Simulation summary

Formula, Space group, System, measured, Functional, Result
AlCu, Pmmn, -, -, GGA-PBEsol, density of states within about 0.2 eV of the Fermi level 0.253 states/eV per atom; mean Fermi velocity 7.918 10⁵ m/s; Drude plasma energy (mean over directions) 6.708 eV
KMoCl4, C2, -, -, rev-vdW-DF2, density 3.03 g/cm³; energy above competing phases 40 meV/atom
γ-lithium nitride, -, -, Li3N (P6/mmm): density 1.27 g/cm³, r2SCAN+rVV10, density 1.90 g/cm³; energy above competing phases 135 meV/atom; cohesive energy 2.74 eV/atom
CsF₅MgPd, Imma, -, -, r2SCAN+rVV10, formation energy -2.80 eV per atom
c-boron nitride, -, at a pressure of 4 GPa, BN (F-43m) at ambient pressure: volume 5.91 Å³/atom (diffraction), r²SCAN, volume 5.8 Å³ per atom
tin arsenide, F4̄3m, -, -, r2SCAN+rVV10, volume 32.0 Å³ per atom
AgCoF₆Li, P4₂nm, -, -, r²SCAN, largest altermagnetic splitting 0.39 eV; mean altermagnetic splitting 0.066 eV; lead of the best altermagnetic order over the best other 4.7 meV per magnetic atom
AuPd2In, P-3m1, -, -, GGA-PBEsol, density 13.02 g/cm³; mean distance to the nearest neighbour 2.739 Å; lattice constant a 3.000 Å; lattice constant c 8.584 Å; mean distance from the Pd site to its 12 nearest neighbours 2.879 Å
RhBO3, R-3c, -, -, r²SCAN, theoretical band gap 1.58 eV
N₃YZr₂, I4/mmm, -, -, GGA-PBEsol, phonon-limited resistivity at 300 K 17.8 μΩ cm
Ir2VGa, I4/mmm, -, -, r²SCAN, bulk modulus 272 GPa
"Si layer (3 µm, dopant density 2e15 atoms/cm³) containing Te–Al defects", -, -, -, "VASP (PBE, full mesh)", first level above the valence edge 0.866 eV; last level's depth under the conduction edge 0.288 eV; log10 of the dark current -20.0 A/cm²